DFT results

| Crystal | Space group | observed | Theory | Bulk elastic modulus [GPa] |
|---|---|---|---|---|
| BiS2 | C2/m | bulk modulus 35.5 GPa (monoclinic high-pressure phase, powder XRD in diamond anvil cell) | r2SCAN+rVV10 | 38 |
| InAu4Ca5 | P4/mmm | - | r2SCAN | 51 |
| CoGe53 | F-43m | - | r2SCAN | 71 |
| ZrHfMg2 | P4mm | - | r2SCAN | 61 |